Computed values

InGaTe3 (Cc) by r2SCAN+rVV10 => volume 33.5 Å^3/atom
BaAcAgS3 (Cmcm) by r2SCAN+rVV10 => volume 27.2 Å^3/atom
MgVCo4Ga2 (P4/mmm) by MACE-MPA-0 (machine-learned potential) => volume 12.2 Å^3/atom
Co4NiIr3 (C2/m) by r2SCAN meta-GGA => volume 12.4 Å^3/atom
CaZn7O12 (Im-3), +2% equibiaxial strain in (001) by SevenNet-0 (machine-learned potential) => volume 11.1 Å^3/atom
NiMoN2 (P6_3/mmc) by r2SCAN meta-GGA => volume 9.4 Å^3/atom
Ge3CO8 (C2) by DFT (PBEsol) => volume 15.2 Å^3/atom
Cs2PtU3O12 (R-3m) by r2SCAN meta-GGA => volume 18.0 Å^3/atom
CrMn2I6 (C2/m), +0.5% equibiaxial strain in (001) by BEEF-vdW => volume 37.4 Å^3/atom
Ti2WNi (Fm-3m), +1% [001] uniaxial strain by r2SCAN meta-GGA => volume 14.6 Å^3/atom
ordered PtS0.5Se0.5 (P-4m2) by DFT (PBEsol) => volume 19.8 Å^3/atom
YMn2Se4 (Cmcm) by r2SCAN meta-GGA => volume 22.0 Å^3/atom
BaPb2As2 (R-3m) by r2SCAN+rVV10 => volume 31.6 Å^3/atom
FrRbAg2Te2 (C2/m) by HISS => volume 37.0 Å^3/atom
ytterbium sesquisulfide (R-3c) by r2SCAN meta-GGA => volume 24.4 Å^3/atom [experiment: volume = 24.20 Å³/atom (diffraction)]
ErFe2Si2 (I4/mmm), +2% biaxial strain in the (001) plane by SevenNet-l3i5 (machine-learned potential) => volume 15.1 Å^3/atom
Mg2MoO5 (C2/m) by r2SCAN meta-GGA => volume 14.0 Å^3/atom
NiFe5O8 (C2/m) by r2SCAN+U => volume 10.6 Å^3/atom
Sc2FeGa3 (P6_3/mmc) by r2SCAN meta-GGA => volume 16.5 Å^3/atom
NbRu7 (Fm-3m) by DFT (PBEsol) => volume 13.8 Å^3/atom
La6Mg4Pd13 (Im-3m) by r2SCAN meta-GGA => volume 20.7 Å^3/atom
Na2Zn3(SeO3)4 (C2/c) by DFT-LDA => volume 13.2 Å^3/atom [experiment: volume = 14.16 Å³/atom (293 K, diffraction)]
δ-molybdenum mononitride (P6_3mc), external pressure of 20 GPa by PET-MAD-S 1.6 (machine-learned potential) => volume 9.4 Å^3/atom [experiment: MoN (P63mc) at ambient pressure: volume = 10.01 Å³/atom (diffraction)]
BaSn3S4 (P2_1/m) by HSE06+D3 => volume 24.4 Å^3/atom
ScB3N4 (P-43m), P-42m atomic arrangement by DFT (PBEsol) => volume 7.7 Å^3/atom
C18H18GeSn (P-1) by r2SCAN+rVV10 => volume 10.7 Å^3/atom
LaCoRuB2 (I-4m2) by r2SCAN meta-GGA => volume 14.6 Å^3/atom
CaCoCrVSe6 (Cm) by r2SCAN meta-GGA => volume 22.8 Å^3/atom
magnesia (P4_2/mnm), -1.5% [110] uniaxial strain by r2SCAN meta-GGA => volume 12.2 Å^3/atom [experiment: unstrained MgO (Fm-3m): volume = 9.34 Å³/atom (300 K, diffraction)]
Pb3Zn2SeSTe3 (Cm) by DFT (PBEsol) => volume 30.4 Å^3/atom
Mg2ZnN2 (I4/mmm) by PET-OMat-S (machine-learned potential) => volume 12.2 Å^3/atom
CsRbV2N4 (F-43m), +1% uniaxial strain along [110] by r2SCAN meta-GGA => volume 17.8 Å^3/atom